Task: estimate the DD-r²SCANH with spin-orbit coupling result for monoclinic Ag3SbS3 in P2_1/c.
Answer: E_g^dir − E_g (DD-r2SCANH) 0.05 eV

Q: What does PBEsol+DMFT at 600 K, paramagnetic give for triclinic calcium iron oxide Ca2Fe3O7 in P-1 (double counting: following, kelvin: 600)?
A: The E_g (DMFT, paramagnetic) is 0.9 eV, the maximum persistent local magnetic moment along one axis in the paramagnetic state (DMFT) is 4.7 μ_B and the largest instantaneous local magnetic moment along one axis from DMFT is 4.72 μ_B.

Q: What does SevenNet-l3i5 (machine-learned potential) give for tetragonal Hf2Ni intermetallic in I4/mcm?
A: The cell volume per atom is 17.9 Å³ per atom.
Measurements on it find a volume of 17.95 Å³/atom (diffraction).

Task: estimate the HSE06 with spin-orbit coupling result for Cd3IBr5 in Pmn21.
Answer: CBM Rashba splitting coefficient calculated with HSE06 0.13 eV Å, uniaxial spin fraction at the CB edge (HSE06) 69 %, overall weight of one spin axis in the CB-edge spin texture with the HSE06 hybrid functional 69 %, valence-band-edge valley splitting calculated with HSE06 0.000 meV and E_g^dir − E_g (HSE06+SOC) 0.01 eV

Q: What does DFT-r2SCAN give for orthorhombic YMn3Co2 intermetallic in Cmmm?
A: The density ρ is 6.65 g/cc, the E_coh is 3.93 eV atom⁻¹ and the DOS(E_F) is 0.545 per eV per atom.

Q: What does r²SCAN+U give for orthorhombic NeCoF3 in Cmmm?
A: The heat of formation is -1.67 eV atom⁻¹.

Task: estimate the DFT-PBEsol result for γ-TiAl (at 8 GPa).
Answer: C13 122.0 GPa, C33 202.4 GPa, C44 142.0 GPa, ν (Hill average) 0.278, polycrystalline longitudinal elastic wave velocity v_l 7.799 km s⁻¹ and shear sound speed (polycrystalline) 4.325 km s⁻¹
In experiments on TiAl (γ, P4/mmm) at ambient pressure, the Poisson's ratio is 0.238.

Task: estimate the DFT-r2SCAN result for cubic Nb2TcBe intermetallic in Fm-3m.
Answer: heat of formation -0.02 eV atom⁻¹

Q: What does DFT-PBEsol give for sphalerite ZnTe?
A: The cell volume per atom is 28.0 Å³ per atom.
In the lab, ZnTe (F-43m) shows a volume of 28.22 Å³/atom (diffraction).

Task: estimate the DFT-HSE06 result for monoclinic ZnAsP in P2_1.
Answer: total magnetic moment per atom 0.00 μ_B/atom

Q: What does RPBE give for hexagonal Be in P6_3/mmc (remark: doubtful)?
A: The density of states within about 0.2 eV of the Fermi energy is 0.049 states/eV per atom.

Q: What does DFT-r2SCAN give for hexagonal LiCuBe5 intermetallic in P-6m2?
A: The total magnetic moment per atom is 0.00 μ_B/atom.

Task: estimate the r²SCAN with independent particles and r²SCAN's gap, where absorption reaches 1 per μm result for tetragonal mercury hafnium fluoride HgHfF6 in I4/m (gap: own, wavelength: 589, thickness: 500) (remark: by direct transitions alone, 0.59 eV above the indirect gap).
Answer: threshold energy hν for an absorption coefficient of 1 per micron 4.98 eV

Q: What does DFT-r2SCAN give for hexagonal Gd3Rh2In4 intermetallic in P-62m?
A: The cell volume per atom is 23.0 Å³ per atom.

Task: estimate the a learned potential, Reuss's bound at 300 K, on a structure that the potential relaxed and DFT didn't result for Li4Y3Pd4Sb4 in P-43m.
Answer: MLIP-predicted bulk modulus (Reuss average) at 300 K 82.3 GPa

Task: estimate the DFT-r2SCAN result for cubic Cu3N.
Answer: total magnetic moment per atom 0.00 μ_B/atom